Compound & Space group & System & Functional & Remark & Result & experimental value \\
\hline
BaMnAs2 & Amm2 & - & r2SCAN meta-GGA & - & largest local moment 4.00 Bohr magnetons; saturation magnetic polarisation J$_{s}$ 0.00 T; lowest energy among non-FM spin configurations, referenced to FM -426 meV per magnetic atom & - \\
Pb$_{2}$SeTe(11$\bar{2}$0) & R$\bar{3}$m & film thickness 9.0 Å & RPBE & doubtful: it includes the strain energy of another functional's geometry & surface energy per unit area 0.12 J/m^2 & - \\
MgPdAg & P4mm & - & r2SCAN meta-GGA & - & r2SCAN resistivity of a square wire of width 8 nm at 300 K 16.5 micro-ohm cm & - \\
Sn$_{2}$CsBrCl$_{4}$ & I4/mcm & - & HSE06 hybrid DFT & - & calculated lowest direct bandgap 3.49 eV & - \\
vacancy-ordered double perovskite dicesium tin hexaiodide(111) & - & film thickness 6.7 Å & DFT (PBEsol) & - & calculated minimum direct band gap 0.573 eV & - \\
FeCuSeS & P2 & - & r2SCAN meta-GGA & - & D$_{calc}$ 4.73 g/cc; energy above the lowest-energy combination of other phases 15 meV atom⁻¹; atomization energy per atom 3.96 eV atom⁻¹ & - \\
InPd & P-6m2 & on the lattice of LiPd & DFT (PBEsol) & - & calculated E$_{g}$ 0.00 eV & unstrained InPd (B2, Pm-3m): band gap 0 eV (a metal, no gap) \\
SbTeBr & Pnma & - & r2SCAN+rVV10 & - & D$_{calc}$ 5.56 g/cc; energy above the lowest-energy combination of other phases 10 meV atom⁻¹; atomization energy per atom 2.64 eV atom⁻¹ & - \\
MoCuRb$_{2}$Cl$_{6}$ & P$\bar{3}$m1 & - & r2SCAN+U & - & D$_{calc}$ 3.43 g/cc; energy above the lowest-energy combination of other phases 14 meV atom⁻¹ & - \\
NbSBr & R3m & - & r2SCAN meta-GGA & - & D$_{calc}$ 4.96 g/cc; atomization energy per atom 4.81 eV atom⁻¹ & - \\
SrMg2As2 & P-3m1 & - & DFT (PBEsol) & - & lowest zone-center optical phonon frequency (negative if imaginary) 106.4 cm⁻¹; lattice thermal conductivity (κ$_{xx}$ + κ$_{yy}$ + κ$_{zz}$)/3 at 300 K 7.359 W/(m·K); lattice thermal conductivity perpendicular to the c axis at 300 K 7.476 W/(m·K); lattice thermal conductivity κ$_{L}$ along c at 300 K 7.124 W/(m·K); mean κ$_{lat}$ of the monoisotopic crystal at T = 300 K 7.442 W/(m·K) & - \\
FeB-type TiSi & Pnma & - & DFT (PBEsol) & - & formation energy from the elements -0.85 eV atom⁻¹ & formation enthalpy -0.853 eV/atom (298 K) \\
lithium metaperiodate & P2$_{1}$2$_{1}$2 & - & r2SCAN meta-GGA & - & average volume per atom 10.9 Å³ per atom & LiIO4 (P21/c): volume 14.40 Å³/atom (diffraction) \\
MgGeI4 & P21/m & - & r2SCAN+rVV10 & - & D$_{calc}$ 4.79 g/cc; energy above the lowest-energy combination of other phases 1 meV atom⁻¹; atomization energy per atom 2.71 eV atom⁻¹ & - \\
graphite (C) & P63/mmc & +0.5% biaxial strain in the (0001) plane & GFN1-xTB (tight binding) & - & energy difference ΔE with respect to the unstrained lattice 1.975 meV atom⁻¹; average in-plane normal stress (+ tensile, − compressive) 7.323 GPa & - \\
VLaNaO$_{4}$ & I4mm & - & r2SCAN+U & - & total magnetic moment per atom 0.00 Bohr magnetons per atom & - \\
Tl2PbI4 & Cmmm & - & Pollmann-Büttner model on r2SCAN+rVV10, with the ions' screening & - & direct-exciton E$_{B}$ with ionic screening included 0.0614 eV; phonon-screened direct exciton radius 13.1 Å & - \\
Sn$_{2}$SSe$_{3}$ & P2$_{1}$/m & 2D form, 2-layer stack & PET-OMat-S+D3(BJ) (machine-learned potential) & - & cleaving energy 0.36 J/m^2 & - \\
AlSiTe$_{3}$ & P$\bar{3}$1m & - & r2SCAN+D4 & - & conduction-band effective mass 0.44 m_0 & - \\
VMnLa$_{2}$O$_{6}$ & R$\bar{3}$ & - & r2SCAN+U & - & average volume per atom 12.4 Å³ per atom & - \\
TiRu2 & I4/mcm & - & DFT (PBEsol) & - & calculated E$_{g}$ 0.00 eV & - \\
CuLiO$_{2}$ & C2/m & - & DFT (PBEsol) & - & D$_{calc}$ 4.57 g/cc & - \\
PtCo$_{7}$ & P$\bar{6}$m2 & - & DFT (PBE) & - & D$_{calc}$ 10.90 g/cc; energy above the lowest-energy combination of other phases 20 meV atom⁻¹; atomization energy per atom 5.11 eV atom⁻¹; DOS(E$_{F}$) 0.90 per eV per atom & - \\
OsLiO$_{2}$Cl$_{2}$ & I$\bar{4}$m2 & - & r2SCAN meta-GGA & the magnetic order is undecided & total magnetic moment per atom 0.02 Bohr magnetons per atom & - \\